Crystal	Symmetry	System	lab value	Theory	Remark	Result
Na2Mg(SeO4)2·2H2O	P-1	electrons	-	r²SCAN with spin–orbit coupling	-	Seebeck coefficient at 900 K and a carrier concentration of 1e+18 cm⁻³ -561 μV K⁻¹; Seebeck coefficient at 900 K and a carrier concentration of 1e+19 cm⁻³ -364 μV K⁻¹; Seebeck coefficient at 900 K and a carrier concentration of 1e+20 cm⁻³ -178 μV K⁻¹
GaF₃	Cmcm	calculated at 600 K	-	r²SCAN	-	cubic-to-harmonic force ratio in percent at classical thermal displacements 25; percent 4-phonon contribution to τ⁻¹ of heat-carrying phonons 15; Wigner coherence term as a percentage of total κL 25
Gd2(CN2)NBr	Cmmm	-	-	r²SCAN	-	bulk-to-shear modulus ratio 2.51; vl 4.60 km s⁻¹; shear wave velocity 2.35 km s⁻¹; Debye sound velocity vD 2.63 km s⁻¹; θD 307 K; κ_min 0.79 W m⁻¹ K⁻¹
LaBiO₂Se	I4mm	-	-	r²SCAN	-	volume per atom 19.6 Å3/atom
Hg₂ZnSe₂S(1 0 0) slab	Cmc2₁	-	-	r²SCAN+rVV10	-	surface ionization energy 5.84 eV
Y₃PtAl₃Ge₂	P6̄2m	-	-	r²SCAN	-	minimum platinum–aluminum bond distance d_min 2.66 Å; minimum aluminum–germanium bond distance d_min 2.75 Å; minimum yttrium–platinum bond distance d_min 2.89 Å
La₃CBi(1 0 0) slab	Pnma	La-terminated, with La and C beneath	-	r²SCAN+rVV10	-	work function 2.96 eV
SeS	P1	holes	-	r²SCAN with spin–orbit coupling	-	maximum power factor divided by relaxation time at 300 K 18 ×10¹⁰ W/(m K² s); maximum power factor divided by relaxation time at 600 K 44 ×10¹⁰ W/(m K² s); maximum power factor divided by relaxation time at 900 K 61 ×10¹⁰ W/(m K² s)
C₁₅H₁₆N₂O₂	P1̄	-	-	r²SCAN+rVV10	-	electron effective mass along a direction 9° from [100] 36 m_0; effective electron mass at 11° to the c direction 45 m_0
Ca₃C₃I₂	Cmcm	-	-	r²SCAN+rVV10	-	magnetic moment per atom 0.00 Bohr magnetons per atom
BaTlO₆I	P312	-	-	HSEsol	-	calculated minimum direct band gap 3.302 eV
LiNiPdSb(1 0 1) slab	P4/nmm	treated as non-magnetic	-	GGA-PBEsol	perhaps lowered by a distortion	surface energy per unit area 1.03 J m-2
Ba₂SrTeO₆	Fm3̄m	-	-	r²SCAN	-	Bader volume averaged over Ba sites 24.3 Å^3; Bader volume averaged over Sr sites 14.8 Å^3; Bader volume averaged over Te sites 8.2 Å^3; Bader volume averaged over O sites 14.6 Å^3
vacancy-ordered double perovskite Cs₂SnI₆	-	-	a = 11.628 Å (cubic vacancy-ordered perovskite, powder XRD)	GGA-PBEsol	-	length of lattice vector a 11.552 Å
CoNi₂Zn	P4/mmm	-	-	r²SCAN	-	ρ 9.02 g/cm³
langasite-type Ca₃Al₃NbSi₂O₁₄	-	vacant Al site (Va_Al)	-	HSE	-	transition level (3+/+) above Ev 1.11 eV; transition level (3+/+) below Ec 4.49 eV; transition level (+/-) above Ev 2.09 eV; transition level (+/-) below Ec 3.50 eV; transition level (-/3-) above Ev 2.12 eV; transition level (-/3-) below Ec 3.47 eV
Cs₃NaCr₂O₈	P3̄m1	-	-	r²SCAN	-	in-plane (ab) electron effective mass 10 m_0; electron effective mass me* along the c direction 4.2 m_0
Ag₄Al₇	P1	-	-	r²SCAN	-	shear modulus 31.8 GPa; Young's modulus of elasticity 86.0 GPa; Poisson ratio 0.35; ρ 5.70 g/cm³; bulk modulus B 97.4 GPa; Ranganathan–Ostoja-Starzewski anisotropy index 0.87
Rb₂MnBr₂Cl₂	Immm	-	-	r²SCAN+U+rVV10	-	separation of the two highest valence bands in the VBM spin channel 0.05 eV
wurtzite SiC	-	N-on-C substitution (N_C), under the most favorable growth conditions for the defect	-	r²SCAN with HSE06 band edges	further charges may be stable	energy of defect formation with the Fermi level at the gap centre 0.42 eV
AcBr3	P63/m	at 600 K	-	r²SCAN+rVV10	-	lattice thermal conductivity κL 0.87 W m⁻¹ K⁻¹; isotopically pure lattice thermal conductivity 0.87 W m⁻¹ K⁻¹; lattice thermal conductivity at a grain size of 100 nm 0.75 W m⁻¹ K⁻¹; phonon thermal diffusivity Dph 0.70 mm²/s; isochoric volumetric heat capacity 1.24 MJ/(m³ K); heat-capacity-weighted phonon–phonon linewidth in per cent of frequency 4.2
Mn₃Si(1 0 0) slab	Pmmn	Mn₃Si-terminated, with Mn₃Si beneath	-	r²SCAN	-	work function 4.46 eV
Ag₂Cu₂TiS₄	I4̄2m	-	-	GGA-PBEsol	-	wavenumber of the lowest-lying optical phonon at the Brillouin zone centre (negative if imaginary) 51.69 cm^-1; one-third of the trace of the high-frequency dielectric tensor 8.429; isotropically averaged refractive index n(λ → ∞) 2.903
In₄SnBi	Pmma	-	-	r²SCAN	-	occupation n_5p per Sn atom 2.5; occupied Sn 5p band centre relative to EF -2.68 eV; occupation n_6s per Bi atom 1.7; occupied Bi 6s band centre relative to EF -10.72 eV; occupation n_6p per Bi atom 3.1; occupied Bi 6p band centre relative to EF -2.67 eV